DFT results

* ordered CdGeP<sub>0.5</sub>As<sub>1.5</sub> (space group C2): GW (G0W0@r2SCAN) calculated band gap 0.75 eV
* W-Co compound WCo<sub>3</sub> (space group P-6m2): PBEsol+DMFT at 600 K with a fixed double counting magnetic ions' share of the states at the poorer edge of the gap by DMFT, taken as 0 if there is no gap or a wide band sets it 0.00 %
* Ba2Cu4Zn5 (space group C2/m), (001) surface, 12.4 Å film: PBEsol work function 3.18 eV
* rubidium tin sulfide (Rb<sub>6</sub>Sn<sub>2</sub>S<sub>7</sub>) (space group P2<sub>1</sub>2<sub>1</sub>2<sub>1</sub>): r2SCAN+rVV10 shear modulus 9.0 GPa, Young's modulus 23.4 GPa, Poisson ratio 0.30, density 3.30 g/cm³, hydrostatic bulk modulus 19.6 GPa, universal anisotropy index 0.42; vs lab value: Rb6Sn2S7 (orthorhombic): density 3.18 g/cm³ (single crystal, X-ray density)
* La-Co-Ru-Sn compound La<sub>6</sub>CoRuSn<sub>2</sub> (space group I4/mmm): r²SCAN wavelength (dip in reflectance) 490 nm, reflectance (dip in reflectance) 44 %
* Ga2GeTe (space group I-42d), Ni on Ga's site: r2SCAN+rVV10 with HSE06 band edges emission width at 300 K (hole capture at charge -2) 0.19 eV
* Li-Au-Bi compound Li<sub>2</sub>AuBi (space group F-43m): r²SCAN permittivity at 633 nm (ε1) 7.3, permittivity at 633 nm (ε2) 12
* Ag<sub>2</sub>SiO<sub>3</sub> (space group P2<sub>1</sub>2<sub>1</sub>2<sub>1</sub>): MACE-MPA-0+D3(BJ) (machine-learned potential) volume 13.6 Å³ per atom; vs lab value: volume 13.35 Å³/atom (diffraction)
* nickel iridium germanide (NiIrGe<sub>2</sub>) (space group Pmc2<sub>1</sub>), 193Ir Mössbauer parameters: r²SCAN isomer shift against Ir metal (Ir) -0.56 mm/s
* Sc-Zr-Zn compound Sc<sub>2</sub>ZrZn<sub>2</sub> (space group P4/mbm): r²SCAN permittivity at 633 nm (ε1) -6.5, permittivity at 633 nm (ε2) 12
* Ir5Pt3 (space group P4/mmm), on the lattice of Ir5Rh3: r²SCAN (remark: without LO-TO splitting) highest zone-center phonon 218 cm⁻¹
* Ba3Ca5 (space group R-3m): r²SCAN states at the Fermi level per eV per atom of its element (Ba 5d) 0.97, states at the Fermi level per eV per atom of its element (Ca 3d) 0.48
* Yb-Zn compound Yb<sub>2</sub>Zn<sub>17</sub> (space group R-3m): r²SCAN magnetic moment 0.00 μB per atom
* Ba-Mg-Al compound BaMg<sub>5</sub>Al<sub>2</sub> (space group Immm): r²SCAN interband ε2 (3 eV) 11, interband ε2 (5 eV) 1.9
* magnesium indium selenide (MgIn<sub>2</sub>Se<sub>4</sub>) (space group R-3m): HSE06+D3 calculated least direct gap 1.39 eV, density 5.19 g/cm³, energy above competing phases -6 meV/atom
* Ta3O6N (space group Cm): r²SCAN elastic constant (C46) -2.4 GPa
* ordered PtSe<sub>1.5</sub>Te<sub>0.5</sub>, neutral Te<sub>Se</sub> (site 3 of 3) in a sheet, 24 atoms/cell: HSE06+D3(BJ) calculated widest gap near the Fermi level 0.811 eV, calculated gap between filled and empty levels 0.811 eV
* barium magnesium sulfide (Ba<sub>2</sub>MgS<sub>3</sub>) (space group Immm): SOGGA11 lowest optical phonon at the zone centre (negative if imaginary) -143.3 cm⁻¹
* lanthanum aluminum nitride (LaAlN<sub>2</sub>) (space group Pbca): HSE06 formation energy -1.36 eV per atom
* Pa-3 SrN2O6(111) on P63/mmc MoTe2(0001): r2SCAN+rVV10 work of separation 0.20 J/m², shortest distance across 3.33 Å, interface dipole 0.04 eV
* C<sub>30</sub>H<sub>28</sub>Co<sub>2</sub>N<sub>6</sub>O<sub>10</sub> (space group P-1): r2SCAN+rVV10 elastic constant (C45) 1.9 GPa, elastic constant (C46) 2.8 GPa, elastic constant (C56) 1.0 GPa
* Ca-Mg-Cu compound Ca<sub>4</sub>Mg<sub>3</sub>Cu<sub>2</sub> (space group C2/m): r²SCAN elastic constant (C44) 13.3 GPa, elastic constant (C55) 14.6 GPa, elastic constant (C66) 30.8 GPa, elastic constant (C15) 3.2 GPa, elastic constant (C25) 0.4 GPa, elastic constant (C35) -2.0 GPa
* spinel MgSc<sub>2</sub>S<sub>4</sub>, H<sub>i</sub>: r2SCAN with HSE06 band edges transition level above valence band (+1/-1) 2.12 eV, transition level below conduction band (+1/-1) 0.51 eV
* Ba<sub>2</sub>Bi<sub>2</sub>O<sub>2</sub>Te<sub>3</sub> (space group C2/m): HSE06 electronic permittivity 10.2, refractive index 3.19, birefringence 1.415, reflectance below the gap 0.273, electronic polarisability 48.5 Å³ per formula unit
* Mg-Ag-Al compound MgAg<sub>6</sub>Al<sub>6</sub> (space group P6/mmm): r²SCAN wavelength (dip in reflectance) 700 nm, reflectance (dip in reflectance) 68 %
* ZnPdTeO<sub>6</sub> (space group P-31c), T = 600 K: r²SCAN lattice thermal conductivity 4.4 W/(m K), isotopically pure lattice thermal conductivity 4.4 W/(m K), lattice thermal conductivity in 100 nm grains 3.5 W/(m K), lattice thermal diffusivity 1.3 mm²/s, isochoric heat capacity 3.39 MJ/(m³ K), heat capacity weighted anharmonic linewidth percent of frequency 3.0
* Ba6Ag5Au (space group Cmmm): r²SCAN states at the Fermi level per eV per atom of its element (Ba 5d) 1.24, states at the Fermi level per eV per atom of its element (Ag 4d) 0.037, states at the Fermi level per eV per atom of its element (Au 5d) 0.059
* Gd<sub>2</sub>(CO<sub>3</sub>)<sub>3</sub> (space group I2<sub>1</sub>3): r2SCAN shifted to the HSE06 gap onset of direct absorption at 10 per μm 7.81 eV, direct absorption at 589 nm 0.00 per μm, efficiency of an ideal solar cell 0.5 μm thick by direct absorption 0.0 %
* indium gallium phosphide (InGa<sub>2</sub>P<sub>3</sub>) (space group Cc): r2SCAN+rVV10 volume 21.7 Å³ per atom
* silver mercury gallium sulfide (AgHg<sub>2</sub>GaS<sub>4</sub>) (space group I-42m), free carriers (electrons): HSE06 with spin–orbit coupling Seebeck coefficient at 300 K (doping 1e+18 per cm³) -235 μV/K, Seebeck coefficient at 300 K (doping 1e+19 per cm³) -83 μV/K, Seebeck coefficient at 300 K (doping 1e+20 per cm³) -24 μV/K
* ZnTe(111)A on a KGa<sub>3</sub>(110) substrate, fit 3: r2SCAN+rVV10 work of separation 0.712 J/m², shortest distance across 2.57 Å, interface dipole 1.44 eV
* Y-Rh-Zn-In compound YRh<sub>4</sub>ZnIn<sub>2</sub> (space group P4/mmm), (1 0 1) face, outermost layer a half-occupied layer of YZn, subsurface Rh: r²SCAN work function 3.39 eV